Simulation summary

AgMo(SO4)2 (C2/m) by r²SCAN+U => bulk modulus B0 44 GPa
OsCu5 (Cmmm) by MACE-MPA-0 (machine-learned potential) => bulk modulus B0 165 GPa
Na7VO6 (P42/nnm) by r2SCAN => bulk modulus B0 43 GPa
Mg2Ti3O8 (C2/m) by PBEsol => bulk modulus B0 152 GPa
PtPbAsO6 (P312) by HSE03 => bulk modulus B0 130 GPa
Bi2ZnO6 (P-31m) by r2SCAN => bulk modulus B0 122 GPa
MgCoNi (Imma) by r2SCAN => bulk modulus B0 128 GPa
Sn5Se5S (C2/m) by r²SCAN+rVV10 => bulk modulus B0 51 GPa
chalcopyrite TlCuSe2 by PBEsol => bulk modulus B0 57 GPa
tetragonal Mg2TiO4 by r²SCAN+U => bulk modulus B0 160 GPa; vs measured: Mg2TiO4 (cubic inverse spinel, Fd-3m): bulk modulus = 148 GPa (powder, 300 K, high-pressure XRD)
NaBrO3 (P213) by vdW-DF-cx => bulk modulus B0 28 GPa; vs measured: bulk modulus = 29.96 GPa (cubic, single crystal, 298 K, Hill average of single-crystal constants, adiabatic, ultrasonic pulse)
Ba2ScAlTe5 (Cmc21) by r²SCAN+rVV10 => bulk modulus B0 34 GPa
elpasolite Rb2NaGdF6 by r2SCAN => bulk modulus B0 40 GPa
K2SiO3 (Cmce) by r2SCAN => bulk modulus B0 46 GPa
Zn2Al3Sb3Te2 (C2) by r2SCAN => bulk modulus B0 51 GPa
SrRhPd2B (P4/mmm) by r2SCAN => bulk modulus B0 133 GPa
MgNiCuZn (F-43m) by r2SCAN => bulk modulus B0 116 GPa
CsEuBi (P4/nmm) by r²SCAN+rVV10 => bulk modulus B0 16 GPa
Y2MgNi16 (R3m) by r2SCAN => bulk modulus B0 166 GPa
YMn6Sn4Ge2 (P6/mmm) by r2SCAN => bulk modulus B0 66 GPa
ScAgInSn (Pmmm) by r2SCAN => bulk modulus B0 77 GPa
NiAs-type AlP (P63/mmc) by r²SCAN+rVV10 => bulk modulus B0 115 GPa; vs measured: AlP (F-43m): bulk modulus = 95 GPa
Ag3BiSe3 (R-3) by r²SCAN+rVV10 => bulk modulus B0 38 GPa
BiPtIr2O6 (Cmmm) by r2SCAN => bulk modulus B0 230 GPa